Calculated properties

Compound & Symmetry & expt. & Theory & Remark & Result \\
\hline
tetragonal Bi$_2$Ca$_2$Ba$_2$S & I4/mmm, tetragonal & - & HSE06 & - & calculated minimum vertical gap between the valence and conduction bands 0.99 eV; calculated band gap in the presence of spin-orbit coupling 0.42 eV \\
rhombohedral Be$_2$YbK$_2$F$_8$ & R$\bar{3}$m, rhombohedral & - & HSE06 & - & calculated minimum vertical gap between the valence and conduction bands 3.32 eV \\
delafossite LuAgO2 & R-3m & - & HSE06 & - & calculated minimum vertical gap between the valence and conduction bands 4.37 eV; density 8.26 g cm⁻³; E$_{hull}$ (compound itself excluded from the hull) -14 meV per atom \\
KSnP & P63mc & - & HSE06 & - & calculated minimum vertical gap between the valence and conduction bands 1.52 eV; calculated band gap in the presence of spin-orbit coupling 1.43 eV; calculated lowest direct bandgap including spin-orbit interaction 1.51 eV \\
grossite Al$_4$CaO$_7$ & - & - & r2SCAN & - & calculated minimum vertical gap between the valence and conduction bands 4.78 eV \\
triclinic Cr$_2$AgF$_7$ & P$\bar{1}$, triclinic & - & HSE06 & - & calculated minimum vertical gap between the valence and conduction bands 3.20 eV \\
orthorhombic TaSm$_3$O$_7$ & C222$_1$, orthorhombic & - & GW (G₀W₀@r2SCAN) & 4f levels left out & calculated minimum vertical gap between the valence and conduction bands 5.99 eV; Z(VBM) 0.77; QP weight at the CBM 0.81; calculated band gap in the presence of spin-orbit coupling 5.62 eV; calculated lowest direct bandgap including spin-orbit interaction 5.87 eV \\
triclinic Cs$_2$SiO$_4$H$_2$ & P$\bar{1}$, triclinic & - & r2SCAN & - & calculated minimum vertical gap between the valence and conduction bands 4.83 eV \\
monoclinic RuPdBr$_6$ & C2/m, monoclinic & - & HSE06 & - & calculated minimum vertical gap between the valence and conduction bands 1.54 eV \\
rhombohedral Ni$_4$CaO$_8$ & R$\bar{3}$m, rhombohedral & - & HSE06 & - & calculated minimum vertical gap between the valence and conduction bands 1.76 eV \\
rhombohedral CdHgSeS & R3m, rhombohedral & - & HSE06 & - & calculated minimum vertical gap between the valence and conduction bands 0.66 eV; calculated band gap in the presence of spin-orbit coupling 0.54 eV \\
triclinic C$_{12}$H$_{10}$Cl$_2$N$_2$ & P$\bar{1}$, triclinic & - & HSE06 & - & calculated minimum vertical gap between the valence and conduction bands 3.63 eV; calculated band gap in the presence of spin-orbit coupling 3.42 eV \\
triclinic Cu$_9$Si$_{12}$CO$_{32}$F$_6$ & P$\bar{1}$, triclinic & - & r2SCAN+U+rVV10 & - & calculated minimum vertical gap between the valence and conduction bands 2.34 eV \\
hexagonal H$_6$SiC$_2$P$_2$O$_6$ & P6$_3$, hexagonal & - & HSE06 & - & calculated minimum vertical gap between the valence and conduction bands 6.92 eV \\
La(SO4)Br & C2/m & - & r2SCAN & - & calculated minimum vertical gap between the valence and conduction bands 3.27 eV \\
orthorhombic CuK$_2$P & Cmcm, orthorhombic & - & HSE06 & - & calculated minimum vertical gap between the valence and conduction bands 1.99 eV; calculated band gap in the presence of spin-orbit coupling 1.88 eV \\
monoclinic MoYbSr$_2$O$_6$ & P2$_1$/c, monoclinic & - & HSE06 & - & calculated minimum vertical gap between the valence and conduction bands 1.32 eV \\
monoclinic TbKP$_4$O$_{12}$ & P2$_1$, monoclinic & - & r2SCAN & 4f levels left out & calculated minimum vertical gap between the valence and conduction bands 6.27 eV \\
triclinic C$_{20}$H$_{20}$N$_2$O$_6$ & P$\bar{1}$, triclinic & - & HSE06 & - & calculated minimum vertical gap between the valence and conduction bands 3.37 eV; calculated band gap in the presence of spin-orbit coupling 2.87 eV \\
LiMnVO4 & Cmcm & - & HSE06 & - & calculated minimum vertical gap between the valence and conduction bands 3.62 eV \\
orthorhombic AlNaK$_2$P$_2$ & Ibam, orthorhombic & - & HSE06 & - & calculated minimum vertical gap between the valence and conduction bands 2.76 eV \\
tetragonal Sn$_4$MnSe$_5$ & I4, tetragonal & - & HSE06 & - & calculated minimum vertical gap between the valence and conduction bands 0.76 eV; calculated band gap in the presence of spin-orbit coupling 0.59 eV \\
tetragonal AuAgCs$_4$Br$_2$ & I4/mmm, tetragonal & - & HSE06 & - & calculated minimum vertical gap between the valence and conduction bands 1.86 eV; calculated band gap in the presence of spin-orbit coupling 1.77 eV; calculated lowest direct bandgap including spin-orbit interaction 1.77 eV \\
triclinic LiC$_5$H$_3$O$_2$N$_4$·2H$_2$O & P1, triclinic & - & GW (G₀W₀@r2SCAN) & - & calculated minimum vertical gap between the valence and conduction bands 5.97 eV; Z(VBM) 0.80; QP weight at the CBM 0.82 \\
orthorhombic Mg$_2$SiO$_4$ & Cmc2$_1$, orthorhombic & Mg2SiO4 (forsterite, Pnma): band gap 7.8 eV & GW (G₀W₀@r2SCAN) & - & calculated minimum vertical gap between the valence and conduction bands 8.33 eV; Z(VBM) 0.82; QP weight at the CBM 0.86 \\
RaCr(PO4)2 & C2/m & - & HSE06 & - & calculated minimum vertical gap between the valence and conduction bands 1.90 eV; calculated band gap in the presence of spin-orbit coupling 1.80 eV \\
triclinic C$_{12}$H$_{22}$Er$_2$O$_{23}$ & P1, triclinic & - & r2SCAN+rVV10 & 4f levels left out & calculated minimum vertical gap between the valence and conduction bands 5.11 eV \\
monoclinic ScMnO$_3$ & P2$_1$/c, monoclinic & - & HSE06 & - & calculated minimum vertical gap between the valence and conduction bands 2.50 eV \\
orthorhombic K$_2$B$_2$S$_5$ & Pnma, orthorhombic & - & r2SCAN+rVV10 & - & calculated minimum vertical gap between the valence and conduction bands 3.03 eV \\
MoO3 & P6322 & MoO3 (orthorhombic alpha-MoO3, Pnma): smallest direct gap 3.2 eV (nanostructure, diffuse reflectance spectroscopy) & HSE06 & - & calculated minimum vertical gap between the valence and conduction bands 2.47 eV \\
tetragonal TlSe & - & smallest direct gap 1.05 eV (along c, polarised optical measurement) & HSE06 & - & calculated minimum vertical gap between the valence and conduction bands 1.28 eV \\
CdGaTaO5 & C2/c & - & HSE06 & - & calculated minimum vertical gap between the valence and conduction bands 4.22 eV; calculated band gap in the presence of spin-orbit coupling 4.14 eV; calculated lowest direct bandgap including spin-orbit interaction 4.22 eV \\